crystal  space group  system  functional  remark  result  expt.
tetragonal Ag1 Cu3 Ga4 La2  P4̄m2  -  r2SCAN  -  NN Cu–Ga separation 2.44 Å; NN Ag–Ga separation 2.57 Å; NN La–Ga separation 3.27 Å  -
orthorhombic Ag1 Al1 Ga3  Pmma  -  r2SCAN  -  unscreened free-carrier plasma energy ħω_p 6.42 eV; minimum unscreened plasma energy over polarizations 5.51 eV; lowest-energy plasmon 13.35 eV; −Re(ε)/Im(ε) at a wavelength of 633 nm 0.93; solar absorptance of an opaque sample 20 %; fraction of daylight transmitted by a 10-nm-thick film 11 %  -
tetragonal Cs3 F7 Ni1  P4/mbm  -  r2SCAN  The zero-point shift is larger than 1.5 eV, far beyond any that we have tested, so it's doubtful; By 300 K the gap moves by over half of itself, which is too much for a theory of second order  hole Fröhlich polaron binding energy 343 meV  -
orthorhombic Fe4 O11 Sr4  Cmmm  temperature: 300 K  r2SCAN+U  -  heat-carrier mean free path (median) 16 nm; median group velocity of heat-carrying phonons 3.2 km s⁻¹; τ_median of heat-conducting phonons 5.2 ps  -
trigonal Cs2 I6 Th1  P3̄m1  Br dopant on an I site (Br_I), 1/18 substitution  r2SCAN  -  calculated widest DOS gap near the Fermi level E_F 3.458 eV; calculated E_LUMO − E_HOMO 3.458 eV  -
Cd6S5Se  C222  neutral Se-on-S antisite (site 2 of 3), 24-atom cell, from the pure elements  LDA  -  E_form 0.30 eV  -
orthorhombic Hg3 Se1 Te2  Imm2  -  r2SCAN+rVV10  -  mean atoms-in-molecules (AIM) basin volume for Hg 29.1 Å³; mean atoms-in-molecules (AIM) basin volume for Te 38.9 Å³; mean atoms-in-molecules (AIM) basin volume for Se 31.4 Å³  -
orthorhombic B4 V1 Zr2  Immm  +2.4% (001) biaxial strain, out-of-plane dimension fixed  r2SCAN  -  lowest ω_opt(Γ) (< 0 if imaginary) 168.0 cm-1  -
orthorhombic Cu2 Mn2 Pd7  Imm2  -  r2SCAN + spin-orbit coupling  -  magnetic anisotropy constant K 0.25 MJ/m³; magneto-crystalline anisotropy energy E_MCA 0.13 meV per magnetic atom  -
TbPdTl  P-62m  -  r2SCAN  -  elastic constant C11 138 GPa; elastic constant C12 82.9 GPa; elastic constant C13 73.9 GPa; elastic constant C33 110 GPa; elastic constant C44 36.4 GPa  -
rutile SnO₂  P4₂/mnm  -  MACE-MPA-0 (machine-learned potential)  -  V/N 12.5 Å^3/atom  volume = 11.92 Å³/atom (diffraction)
hexagonal Al3 Cu1 Ni1 Rh1 Zr3  P6̄  -  r2SCAN  -  zirconium 4d density of states at the Fermi energy per eV per zirconium atom 0.49; nickel 3d density of states at the Fermi energy per eV per nickel atom 0.20; rhodium 4d density of states at the Fermi energy per eV per rhodium atom 0.22; copper 3d density of states at the Fermi energy per eV per copper atom 0.096; aluminum 3p density of states at the Fermi energy per eV per aluminum atom 0.17  -